Computed values

With PBEsol+SOC, we obtain for RuCoPtPd intermetallic [Pmmm, orthorhombic] (on the lattice of FeCoPtPd) a net magnetic moment μ of 0.51 μB/atom.
With r2SCAN meta-GGA, we obtain for the (10-11) surface of CuHPO4 [R-3] (ending in Cu over HO4, from the bulk band edges) a surface ionisation energy of 7.49 eV.
With r2SCAN meta-GGA, we obtain for Zn₄Sr₂GeSi₃ [P4̄m2, tetragonal] an incompressibility of 70 GPa.
With r2SCAN meta-GGA, we obtain for Ti₆FeGa₂ intermetallic [P6̄2m, hexagonal] a Re(ε) at 633 nm of 4.7 and an optical dielectric constant (imaginary part, 633 nm) of 20.
Calculations on valence-band holes in sodium hexafluorophosphate [Fm3̄m, cubic] with HSE06 with spin–orbit coupling (remark: The holes are so heavy that they may hop rather than move in bands, which the calculation assumes) yield a (PF/τ)_max (300 K) of 20 ×10¹⁰ W/(m K² s), a (PF/τ)_max (600 K) of 18 ×10¹⁰ W/(m K² s) and a (PF/τ)_max (900 K) of 15 ×10¹⁰ W/(m K² s).
With PBE0, we obtain for orthorhombic GeS [Pnma] a calculated direct gap Eg^dir of 2.36 eV. Experiment gives GeS (Pnma) a smallest direct gap of 1.7 eV (single crystal, 20 K, photoreflectance).
Calculations on YAl₂N₃ (yttrium aluminum nitride) [Cmc2₁, orthorhombic] with r2SCAN meta-GGA yield a distance between the nearest aluminum and nitrogen atoms of 1.87 Å and a distance between the nearest yttrium and nitrogen atoms of 2.26 Å.
With r2SCAN meta-GGA, we obtain for Mo₂PrSi₂C [P4/mmm, tetragonal] (-2.25% biaxial strain in the (001) plane) a power reflection coefficient at 589 nm of 51.38 %, an optical constant n at 589 nm of 3.193, a k at 589 nm of 2.947, an optical constant n at 193 nm of 1.926 and a k at 193 nm of 2.407.